Simulation summary

compound & space group & system & functional & remark & result & lab value \\
\hline
Tl2CeU2S6 & No. 12 & - & r²SCAN+rVV10 & - & S 3p contribution to N(EF) in states per eV per S atom 0.040 & - \\
TaFePt2 & No. 139 & - & r2SCAN & - & ρ 17.49 g cm⁻³; cohesive energy 6.61 eV/atom; total DOS at the Fermi energy 0.405 per eV per atom & - \\
a-In2O3–SnO2–ZnO (37 mol% In2O3, 41.1 mol% SnO2, 21.9 mol% ZnO) & - & - & r²SCAN+rVV10 & a learned potential made the glass & glass-limit thermal conductivity at 300 K from Cahill's formula 0.91 W/m·K; Cahill-Pohl minimum thermal conductivity at high temperature 1.0 W/m·K; vL 5.03 km s⁻¹; transverse acoustic velocity 2.54 km s⁻¹ & - \\
Zn2As2O7 & C2/c & - & r2SCAN & - & per-atom electron population of the occupied Zn(3d) states 9.9; DOS-weighted average of E − E_VBM over occupied Zn 3d states -4.01 eV; per-atom electron population of the occupied As(4s) states 0.5; DOS-weighted average of E − E_VBM over occupied As 4s states -9.22 eV; per-atom electron population of the occupied As(4p) states 1.2; DOS-weighted average of E − E_VBM over occupied As 4p states -5.21 eV & - \\
K4CeTb3S8 & No. 166 & - & r²SCAN+rVV10 & - & energy above the convex hull 4 meV atom⁻¹; ρ 4.07 g cm⁻³; total magnetic moment without the Tb 4f contribution 1 μB per formula unit & - \\
Ba2Ag2HfSe4S & No. 8 & - & PET-OMAD-S (machine-learned potential) & - & B0 57 GPa & - \\
Sr2MnMoO6 & P21/c & (10-1) surface, ending in O over O and O & r²SCAN+U & - & occupied surface-state level above the bulk VBM 0.33 eV; mean of the two principal surface stresses (tension positive) 0.8 N/m & - \\
m-LaNbO4 & - & CB electrons & r²SCAN+SOC & - & Seebeck coefficient (1e+18 cm⁻³ doping, 300 K) -663 μV/K; Seebeck coefficient (1e+19 cm⁻³ doping, 300 K) -465 μV/K; Seebeck coefficient (1e+20 cm⁻³ doping, 300 K) -272 μV/K; Seebeck coefficient (1e+21 cm⁻³ doping, 300 K) -112 μV/K & - \\
Ag(100) on top of CaS(100) & - & - & r²SCAN+rVV10 & this method failed a lab check: work of separation & interface separation energy 0.775 J/m² & - \\
La2Pt2Sn & No. 127 & - & r2SCAN & - & Fermi-level density of states g(EF) in the presence of SOC 0.50 per eV per atom & - \\
Li2O(111) on top of MgAl2C2(0001) & - & - & r²SCAN+rVV10 & - & interface separation energy 1.77 J/m²; shortest interatomic distance across the interface 2.08 Å; interface dipole Δ -3.68 eV & - \\
La2BiO5 & No. 14 & - & r2SCAN & - & average net Bader charge per La atom 2.16 e; average net Bader charge per Bi atom 2.10 e; average net Bader charge per O atom -1.28 e & - \\
NaUF6 & No. 225 & - & r²SCAN+U & - & μ_U 0.87 μB & - \\
L12 Pd3Sn & - & - & r²SCANh & - & cell volume per atom 15.9 Å³/atom & volume = 15.71 Å³/atom (diffraction) \\
PdRhIrO6 & No. 163 & - & r2SCAN & - & net magnetization 0.24 T; spin polarization P at the Fermi energy -86 % & - \\
HfInB & No. 164 & - & r²SCAN+rVV10 & - & cell volume per atom 16.1 Å³/atom & - \\